{"compound": "ScGaO3", "space_group": "P63/mmc", "system": "electrons", "method": "r2SCAN with spin–orbit coupling", "Seebeck coefficient at 300 K (doping 1e+18 per cm³) [μV/K]": -371, "Seebeck coefficient at 300 K (doping 1e+19 per cm³) [μV/K]": -183, "Seebeck coefficient at 300 K (doping 1e+20 per cm³) [μV/K]": -58}
{"compound": "Cu2O", "space_group": "P21/m, no. 11", "observed": "Cu2O (Pn-3m): volume 12.97 Å³/atom (diffraction)", "method": "r2SCAN+U+rVV10", "volume [Å³/atom]": 13}
{"compound": "Pd4CuAl3", "space_group": "P4/mmm, no. 123", "method": "DFT (r2SCAN)", "interband ε2 (0.5 eV)": 35, "interband ε2 (0.75 eV)": 24, "interband ε2 (1 eV)": 16, "interband ε2 (1.25 eV)": 11, "interband ε2 (1.5 eV)": 16, "interband ε2 (2 eV)": 7.8}
{"compound": "langasite-type Ba3Zn3(TeO6)(PO4)2", "method": "DFT (r2SCAN)", "remark": "signs depend on the cell's orientation", "ions' part of the Pockels coefficient (r11) [pm/V]": 0.52, "ions' part of the Pockels coefficient (r41) [pm/V]": -0.45}
{"compound": "BaSrAuSb", "space_group": "F-43m, no. 216", "method": "r2SCAN+rVV10 and r2SCAN", "elastic constant (C11) [GPa]": 79.0, "elastic constant (C12) [GPa]": 19.9, "elastic constant (C44) [GPa]": 16.1}
{"compound": "BaAu2O4", "space_group": "I41/a", "method": "DFT (r2SCAN)", "highest phonon frequency [cm-1]": 669, "highest longitudinal phonon frequency at gamma [cm-1]": 669, "mean phonon frequency [cm-1]": 313, "Debye temperature of the mean phonon frequency [K]": 600, "widest phonon gap [cm-1]": 95, "zero point energy [meV/atom]": 58.2}
{"compound": "Fe0.5Pd1.5MnAl", "space_group": "I4/mmm, no. 139", "system": "randomly substituted solid solution", "method": "DFT (r2SCAN)", "mean nearest neighbour distances (Pd–Al) [Å]": 2.65}
{"compound": "BaLaCuO2(BO3)", "space_group": "P4bm, no. 100", "method": "hybrid DFT (HSE06)", "electronic permittivity": 4.06, "refractive index": 2.01, "birefringence": 0.137, "reflectance below the gap": 0.113, "electronic polarisability [Å³ per formula unit]": 14.1}
{"compound": "InRhO3 perovskite", "system": "(100) surface plane, 10.8 Å thin film", "method": "DFT (r2SCAN)", "surface energy [J/m2]": 1.7}
{"compound": "Ta2Ni9Sn", "space_group": "P4/mmm", "method": "DFT (r2SCAN)", "magnetic moment [μB/atom]": 0.1}
{"compound": "rock salt CaTe", "space_group": "Fm-3m, no. 225", "observed": "density 4.33 g/cm³ (B1), cohesive energy 662 kJ/mol (heats of formation)", "method": "r2SCAN+rVV10", "density [g/cm³]": 4.36, "cohesive energy [eV/atom]": 4.29}
{"compound": "Y4Te3S4", "space_group": "C2/m", "system": "holes", "method": "HSE06 with spin–orbit coupling", "Seebeck coefficient at 600 K (doping 1e+18 per cm³) [μV/K]": 671, "Seebeck coefficient at 600 K (doping 1e+19 per cm³) [μV/K]": 473, "Seebeck coefficient at 600 K (doping 1e+20 per cm³) [μV/K]": 277, "Seebeck coefficient at 600 K (doping 1e+21 per cm³) [μV/K]": 95}
{"compound": "LaYZn2As2O2", "space_group": "P4mm", "system": "As vacancy, site 1a at 0 0 0.46", "method": "r2SCAN with HSE06 band edges", "emission width at 300 K (hole capture at charge 0) [eV]": 0.30}
{"compound": "Ba2LaNbO6", "space_group": "C2/m, no. 12", "system": "substitutional Zr on the La site, defect formation energy minimized over growth conditions", "method": "r2SCAN with HSE06 band edges", "remark": "further charges may be stable", "formation energy with Fermi level at valence band top (charge +2) [eV]": -4.76, "formation energy with Fermi level at valence band top (charge +1) [eV]": -3.73}
{"compound": "Ba3NbSn2O9", "space_group": "P-3m1, no. 164", "method": "DFT (r2SCAN)", "formation energy [eV/atom]": -2.6}
{"compound": "Pt2CuAl", "space_group": "P4/mmm, no. 123", "method": "DFT (r2SCAN)", "plasma energy (a) [eV]": 3.8, "plasma energy (c) [eV]": 5.2}
{"compound": "Y4NbV3Si4", "space_group": "I-42m", "method": "DFT (PBEsol)", "remark": "doubtful: two programs disagree under PBEsol", "magnetic moment [μB/atom]": 0.2}
{"compound": "La2Ag2SnSi", "space_group": "P3m1, no. 156", "method": "DFT (r2SCAN)", "bulk modulus [GPa]": 69}
{"compound": "Cs2ReI5Br", "space_group": "I4mm, no. 107", "method": "r2SCAN+rVV10", "formation energy [eV/atom]": -1.0}
{"compound": "YTiB4", "space_group": "Immm, no. 71", "system": "lattice parameters set to YZrB4 values", "method": "DFT (r2SCAN)", "resistivity at 300 K [μΩ cm]": 17}
{"compound": "non-crystalline silicon-nitrogen-hydrogen (78 at.% Si, 6 at.% N and 16 at.% H, mass density 2.285 g cm⁻³)", "method": "r2SCAN+rVV10", "remark": "a learned potential made the glass", "Cahill-Pohl minimum thermal conductivity at 300 K [W/(m K)]": 1.1, "Cahill-Pohl minimum thermal conductivity at high temperature [W/(m K)]": 1.4, "longitudinal speed of sound [km/s]": 7.41, "transverse speed of sound [km/s]": 4.21}
{"compound": "PbCd2F8", "space_group": "I-42m, no. 121", "method": "hybrid DFT (HSE06)", "calculated least direct gap [eV]": 4.02, "calculated band gap with spin-orbit coupling [eV]": 3.54, "calculated least direct gap with spin-orbit coupling [eV]": 4.04}
{"compound": "SrPd2Al3", "space_group": "P6/mmm, no. 191", "system": "lattice parameters set to SrCu2Al3 values", "method": "DFT-LDA", "calculated band gap [eV]": 0.0}
{"compound": "Sc2Zn3Al", "space_group": "P63/mmc, no. 194", "method": "DFT (r2SCAN)", "calculated band gap [eV]": 0.0}
{"compound": "Zr7Te", "space_group": "Fm-3m", "method": "DFT (r2SCAN)", "unscreened plasma energy of free electrons [eV]": 4.80, "lowest plasmon [eV]": 17.07, "plasmonic quality −ε1/ε2 at 633 nm": 0.15, "sunlight absorbed by an opaque piece [%]": 37, "daylight through a 10 nm film [%]": 21, "mean interband ε2 from 800 to 2500 nm": 43}
{"compound": "ZrNbC2", "space_group": "I41/amd, no. 141", "method": "DFT (r2SCAN)", "formation energy [eV/atom]": -0.8}
{"compound": "marcasite-type FeP2", "system": "T/K = 300", "method": "DFT (r2SCAN)", "lattice thermal conductivity [W/(m K)]": 79, "isotopically pure lattice thermal conductivity [W/(m K)]": 83, "lattice thermal conductivity in 100 nm grains [W/(m K)]": 44, "lattice thermal diffusivity [mm²/s]": 30, "isochoric heat capacity [MJ/(m³ K)]": 2.64, "heat capacity weighted anharmonic linewidth percent of frequency": 0.17}
{"compound": "monoclinic Sr2ZnWO6", "method": "DFT (r2SCAN)", "bulk over shear modulus": 2.47, "longitudinal sound speed [km/s]": 5.79, "transverse sound speed [km/s]": 2.97, "mean sound speed [km/s]": 3.32, "Debye temperature [K]": 427, "minimum lattice thermal conductivity [W/(m K)]": 1.2}
{"compound": "TiSi2 (010) (Cmcm) on rhombohedral B (10-11)", "method": "r2SCAN+rVV10", "shortest distance across [Å]": 2.16, "interface dipole [eV]": -0.882}
{"compound": "SmScO3", "space_group": "Pnma", "method": "r2SCAN+D4", "isotropic shear modulus [GPa]": 90.8, "isotropic Young's modulus [GPa]": 233, "isotropic Poisson's ratio": 0.284, "elastic constant C11 [GPa]": 317, "elastic constant C12 [GPa]": 123, "elastic constant C13 [GPa]": 135}
{"compound": "hexagonal Pd2Ge (10-11) on cubic TiW (110) [bcc (110)]", "method": "r2SCAN+rVV10", "work of separation [J/m²]": 3.61, "shortest distance across [Å]": 2.56, "contact potential [eV]": -0.08}
{"compound": "Co5Al", "space_group": "P-62m", "system": "+1% biaxial strain in the (0001) plane", "method": "PBEsol+DMFT", "largest lasting moment of a d shell in the paramagnet [μB]": 0.611, "largest instantaneous moment of a d shell [μB]": 1.540, "mass enhancement of the quasiparticles": 1.978}